First-principles data

Crystal; Symmetry; System; Functional; Remark; Result; observed
Sr₂Zn₃Al₄Sn; No. 115; -; DFT (r2SCAN); -; "real part of the dielectric constant at a wavelength of 633 nm 2.3; imaginary dielectric function ε2(633 nm) 31"; -
phosphorene monolayer in contact with ZrSiSe; -; -; r2SCAN+rVV10 with HSE06 band edges; this method failed a lab check: a barrier's change between two contacts, against spectra; "electron injection barrier 0.95 eV; hole injection barrier 0.567 eV"; -
Zn2CrS4; P1; -; r2SCAN+rVV10; the magnetic order is undecided; "max. atomic moment 2.79 Bohr magnetons; μ0M 0.26 T; magnitude of the spin polarisation of the Fermi-level density of states 100 %; energy of the lowest non-ferromagnetic order relative to the ferromagnetic state 0.0 meV per magnetic atom"; -
CaZrSiO₅; No. 15; -; r2SCAN shifted to the HSE06 gap; -; "direct-transition absorption onset at α = 1 × 10⁴ cm⁻¹ 6.48 eV; computed optical absorption onset relative to Eg 0.22 eV; direct-transition absorption onset at α = 10 × 10⁴ cm⁻¹ 6.81 eV; direct absorption coefficient at 589 nm 0.00 per μm; ideal solar cell efficiency for a 0.5 μm thick absorber with direct absorption only 0.0 %"; -
CeTeSe; Immm; -; hybrid DFT (HSE06); -; largest unsigned sphere-projected magnetic moment among cerium sites 0.99 Bohr magnetons; -
Sr₂Sb₂O₂S₃; No. 12; -; r2SCAN + spin-orbit coupling; -; "Seebeck coefficient at zero doping and T = 600 K -79 μV K⁻¹; Seebeck coefficient at zero doping and T = 900 K -4 μV K⁻¹"; -
LaYC₄; No. 129; 2 + 2 superlattice; DFT (r2SCAN); -; electronic DOS in a window of about ±0.4 eV centered on the Fermi energy 0.270 states/eV per atom; -
cubic FeSe₂; -; -; derived from r2SCAN and from the RPA on formation and cohesion (on r2SCAN's orbitals); -; RPA correction to the DFT formation energy -0.14 eV atom⁻¹; -
Ba2Pt4Ga3Si; P-4m2; -; DFT (r2SCAN); -; E_f -0.86 eV atom⁻¹; -
Ti7V8BO28; P1; -; r2SCAN+U; -; E_f -2.81 eV atom⁻¹; -
CaLaPt₄In₂; No. 187; -; DFT (r2SCAN); -; "orbital-resolved DOS at EF for Ca 3d (eV⁻¹ per Ca atom) 0.23; orbital-resolved DOS at EF for La 5d (eV⁻¹ per La atom) 0.52; orbital-resolved DOS at EF for La 4f (eV⁻¹ per La atom) 0.054; orbital-resolved DOS at EF for Pt 5d (eV⁻¹ per Pt atom) 0.18; orbital-resolved DOS at EF for In 5s (eV⁻¹ per In atom) 0.067; orbital-resolved DOS at EF for In 5p (eV⁻¹ per In atom) 0.47"; -
SrPtAs; I41md; -; DFT (r2SCAN); -; "Bader partial charge averaged over Sr sites 1.45 e; Bader partial charge averaged over Pt sites -0.93 e; Bader partial charge averaged over As sites -0.52 e"; -
CsPb; No. 142; -; DFT (r2SCAN); -; electron effective mass m* 0.39 m_0; -
TlBaVO4; Pnma; (101) surface; band alignment in G0W0 (on r2SCAN's bands); -; "surface ionisation potential of the most stable crystal face from one-shot GW 7.19 eV; E_vac − E_CBM (G_0W_0) 1.70 eV"; -
InAl₂Sb₃(010) slab; No. 9; 20.0 Å film; DFT (LDA); -; surface IP 4.90 eV; -
Cu₆PNbS₈; No. 115; -; DFT (r2SCAN); -; E_f -0.47 eV atom⁻¹; -
RbTlCu₄Cl₄I₂; No. 6; -; PET-MAD-S 1.6 (machine-learned potential); -; mean atomic volume 26.6 A^3/atom; -
LaY₂Bi₂; No. 127; -; r2SCAN+rVV10; metallic, and in good metals electrons carry most of the heat; "Pugh ratio (K/G) 1.55; longitudinal sound velocity vL 3.71 km/s; transverse sound velocity 2.18 km/s; Debye sound velocity vD 2.42 km/s; Debye temperature (ΘD) 230 K; minimum lattice contribution to the thermal conductivity 0.46 W/m·K"; -
ScAlN2; Pmc21; Nd on Sc's site; r2SCAN with HSE06 band edges; 4f levels left out; "transition level ε(0/+) measured from the VBM 0.34 eV; transition level ε(0/+) measured down from the CBM 3.88 eV"; -
FeTiTe; No. 216; -; DFT (r2SCAN); -; "conduction-band density-of-states effective mass 1.5 m_0; NC (300 K) 4.7e+19 per cm³; energy separation between the two lowest conduction bands 0.19 eV; hole eff. mass 1.3 m_0; mdh* 4.9 m_0; valence-band effective DOS at room temperature 2.7e+20 per cm³"; -
Ta3V3B4; Amm2; -; DFT (r2SCAN); -; average interband dielectric loss factor ε″ over the 800–2500 nm band 37; -
Ne; No. 225; at 4 GPa; DFT (LDA); -; "arithmetic mean of the Voigt and Reuss shear moduli 11.23 GPa; VRH-averaged elastic modulus E 30.17 GPa; c11 40.08 GPa; c12 28.28 GPa; c44 17.24 GPa"; -
Sc₆SbTe₂; No. 62; -; DFT (r2SCAN); -; "Bader partial charge averaged over Sb sites -2.28 e; Bader partial charge averaged over Te sites -1.69 e"; -
fluorite-type MgF₂; No. 225; -; DFT (r2SCAN); -; mean atomic volume 9.8 A^3/atom; MgF2 (P42/mnm): volume 10.87 Å³/atom (diffraction)